DFT results

monoclinic ZnSc2GeN4 (space group Pm) by r2SCAN => average volume per atom 13.0 Å3/atom
Rb3Mg2HgCl9 (space group P-3m1) by r2SCAN+rVV10 => average volume per atom 26.0 Å3/atom
MgCu2I4 (space group I-42m) by HSE06 => average volume per atom 33.6 Å3/atom
orthorhombic Ta2Pt3S8 (space group Pbam) by r2SCAN+rVV10 => average volume per atom 19.8 Å3/atom
orthorhombic Pt4GaAl (space group Cmcm) by r2SCAN => average volume per atom 14.9 Å3/atom
orthorhombic ZrPtSi (space group Pnma), +2% strain applied along the [001] axis by r2SCAN => average volume per atom 16.5 Å3/atom [lab value: unstrained ZrPtSi (Pnma): volume = 16.17 Å³/atom (295 K, diffraction)]
BiIn3Te2 (space group I4/mmm) by vdW-DF-cx => average volume per atom 29.7 Å3/atom
orthorhombic YZn3Ru2 (space group Cmmm) by PBEsol => average volume per atom 16.1 Å3/atom
monoclinic Cu2TiF8 (space group C2/m) by r2SCAN+U+rVV10 => average volume per atom 11.8 Å3/atom
triclinic Al3Si4Sb3 (space group P1) by r2SCAN+rVV10 => average volume per atom 25.7 Å3/atom
Bi2IrO7 (space group Imma) by r2SCAN+rVV10 => average volume per atom 13.7 Å3/atom
cubic V2MoIr (space group Fm-3m) by SG4 => average volume per atom 13.7 Å3/atom
tetragonal Sr2HfZn (space group P4/mmm) by r2SCAN => average volume per atom 38.6 Å3/atom
Ta2ReMn (space group Pmma) by BEEF-vdW => average volume per atom 15.5 Å3/atom
orthorhombic LaZnZr2N4 (space group Cmcm) by r2SCAN => average volume per atom 13.1 Å3/atom
PtNi5 (space group P-6m2) by LDA => average volume per atom 11.2 Å3/atom
hexagonal BaAu2Al (space group P63/mmc) by r2SCAN => average volume per atom 25.8 Å3/atom
cubic Ni5MnSe8 (space group F-43m) by r2SCAN => average volume per atom 18.5 Å3/atom
tetragonal MgNbVO6 (space group P42nm) by r2SCAN => average volume per atom 10.7 Å3/atom
tetragonal Tl2201 by r2SCAN+U => average volume per atom 16.1 Å3/atom [lab value: Tl2Ba2CuO6 (Cmce): volume = 15.87 Å³/atom (diffraction)]
monoclinic In2AlP2As (space group Cm), 1.5 GPa by HSE06 => average volume per atom 24.2 Å3/atom
monoclinic C12H8AgN5O3 (space group C2), 3 GPa by r2SCAN+rVV10 => average volume per atom 9.3 Å3/atom [lab value: C12H8AgN5O3 (C2) at ambient pressure: volume = 11.46 Å³/atom (293 K, diffraction)]
monoclinic TaNbC2 (space group C2/m) by r2SCAN => average volume per atom 11.2 Å3/atom
NiSeTe (space group P213), at 5 GPa by LDA+U => average volume per atom 16.9 Å3/atom
Sn4As2P (space group I-42m) by r2SCAN+rVV10 => average volume per atom 27.6 Å3/atom
hexagonal LiTl3Mo2O8 (space group P63mc) by r2SCAN => average volume per atom 17.6 Å3/atom [lab value: volume = 17.64 Å³/atom (298 K, diffraction)]
tetragonal Ca2VO4 (space group I-42d) by r2SCAN+U => average volume per atom 14.9 Å3/atom
triclinic NiHf2O6 (space group P-1) by r2SCAN+U => average volume per atom 11.0 Å3/atom
tetragonal Ti5Mn4Al (space group P4/mmm) by r2SCAN => average volume per atom 14.1 Å3/atom
BaPt2Si (space group P63/mmc) by PBEsol => average volume per atom 22.2 Å3/atom
tetragonal Tl9InTe6 (space group I4/m) by r2SCAN+rVV10 => average volume per atom 31.7 Å3/atom
tetragonal In2GaAlAs4 (space group I-4) by HSE06 => average volume per atom 25.5 Å3/atom